Calculations on cesium silver neptunium sulfide (CsAgNpS3) (Cmcm, no. 63) with r2SCAN+rVV10 yield a rms displacement along one axis at 0 K (Cs) of 0.047 Å, a rms displacement along one axis at 0 K (Ag) of 0.045 Å, a rms displacement along one axis at 0 K (Np) of 0.030 Å and a rms displacement along one axis at 0 K (S) of 0.052 Å. With r2SCAN+rVV10, we obtain for the (100) surface plane of cesium iodide (CsI5) (Cmcm, no. 63) a surface energy of 0.12 J/m2. With r2SCAN meta-GGA, we obtain for Sm6Ni16AlSi6 (Fm-3m) a density of 8.12 g/cm³, an energy above competing phases of 55 meV/atom and a states at Fermi level of 0.72 per eV per atom. Calculations on orthorhombic GdInO3 (temperature: 300 K) with r2SCAN meta-GGA yield a lattice thermal conductivity of 1.8 W/(m K), an isotopically pure lattice thermal conductivity of 1.8 W/(m K), a lattice thermal conductivity in 100 nm grains of 1.6 W/(m K), a lattice thermal diffusivity of 0.70 mm²/s, an isochoric heat capacity of 2.58 MJ/(m³ K) and a heat capacity weighted anharmonic linewidth percent of frequency of 7.1. Calculations on Cu2TeCl6 (R-3, no. 148) with r2SCAN+rVV10 yield an energy of formation of -0.70 eV/atom. Calculations on Sb replacing Bi in magnesium scandium bismuth oxide (Mg2ScBiO6) (R3, no. 146) (substitution level 1/4) with optB86b-vdW (remark: doubtful: it includes the strain energy of another functional's geometry) yield a substitution energy of -2.30 eV. With r2SCAN+D4, we obtain for CsNaPH (P3m1, no. 156) (under 1 GPa) a lowest optical phonon at the zone centre (negative if imaginary) of 95.26 cm⁻¹, a mean electronic relative permittivity of 4.268 and a long-wavelength refractive index (mean over directions) of 2.066. With r2SCAN meta-GGA, we obtain for Mg5Ni9P7 (P-6) an interband ε2 (0.5 eV) of 48, an interband ε2 (0.75 eV) of 39, an interband ε2 (1 eV) of 38, an interband ε2 (1.25 eV) of 29, an interband ε2 (1.5 eV) of 24 and an interband ε2 (2 eV) of 12. With HSE06 + spin-orbit coupling, we obtain for conduction-band electrons in barium phosphide (BaP8) (P-1, no. 2) a Seebeck coefficient at 900 K (doping 1e+18 per cm³) of -678 μV/K, a Seebeck coefficient at 900 K (doping 1e+19 per cm³) of -481 μV/K, a Seebeck coefficient at 900 K (doping 1e+20 per cm³) of -287 μV/K and a Seebeck coefficient at 900 K (doping 1e+21 per cm³) of -119 μV/K. Calculations on Rb3USb3Se8 (R-3m) with r2SCAN+rVV10 yield a quadrupole coupling size (Sb) of 48.8 MHz and a highest NQR line (Sb) of 13.3 MHz. With r2SCAN meta-GGA, we obtain for lithium niobium oxide (Li5Nb8O16) (P-3m1, no. 164) a calculated band gap of 0.00 eV. With HSE06+D3, we obtain for P2Te3 (P21/c, no. 14) a calculated band gap of 1.13 eV. Calculations on Ti5Si3 (P63/mcm) with r2SCAN meta-GGA yield a calculated band gap of 0.00 eV. Measurements on Ti5Si3 (P63/mcm) find a band gap of 0 eV (metallic, no gap). Calculations on Fm-3m CaS(100) on R-3m Sr2NI(0001) with r2SCAN+rVV10 yield a work of separation of 0.205 J/m², a shortest distance across of 3.33 Å and an interface dipole of 0.217 eV. Calculations on lithium titanium fluoride (Li2TiF6) (P-31m, no. 162) with G0W0+BSE yield a binding energy of the lowest direct exciton of 3.277 eV, an energy of the lowest bright exciton of 7.137 eV and a refractive index at 589 nm with excitons of 1.554. Calculations on PbYb2Se4 (Pnma) with r2SCAN+rVV10 yield an electrons per atom (filled shells, Se 4p) of 4.6 and a band centre from the Fermi level (filled shells, Se 4p) of -1.83 eV. With r2SCAN+rVV10, we obtain for a neutral Sn-site vacancy in lead tin telluride (Pb3SnTe4) (P4/mmm, no. 123) (under tin-rich conditions) a unrelaxed formation energy of 0.80 eV and a change of net moment of 0.0 μB. Calculations on a neutral Al-site vacancy in ordered Ga0.75Al0.25Se0.5S0.5 (P3m1, no. 156) (32-site supercell) with r2SCAN+D3(BJ) (remark: doubtful) yield a net spin moment of the cell of 1 μB. Calculations on TmP5 (P21/m) with r2SCAN meta-GGA yield a mean on site force constant (Tm) of 125 N/m and a mean on site force constant (P) of 204 N/m. Calculations on PdSe2Br2Cl4 (P-1, no. 2) (under 4 GPa) with TASK yield a calculated smallest direct gap of 1.960 eV. Calculations on 3R-MoSe2 (ε_biax = +1.2% in the (0001) plane) with DD-RSH-CAM yield a calculated band gap of 1.22 eV. In the lab, MoSe2 (3-layer polytype, R3m) shows an optical gap of 1.4 eV (nanostructure, 2 layers, 4 K, photoluminescence). Calculations on BeO(0001)B covered by trigonal SiO2(10-10), fit 3 with r2SCAN+rVV10 yield a shortest distance across of 1.54 Å. With r2SCAN meta-GGA, we obtain for cadmium telluride (CdTe) a shear modulus of 14 GPa and a Young's modulus of 38 GPa. In the lab, CdTe (F-43m) shows a shear modulus of 14.2 GPa and a Young's modulus of 37 GPa (zincblende). Calculations on calcium bismuth hafnium oxide (CaBi2HfO6) (R3, no. 146) (ε_biax = -1.2% in the (0001) plane) with HSE06 hybrid DFT yield a strain normal to the (0001) plane of 0.418 %.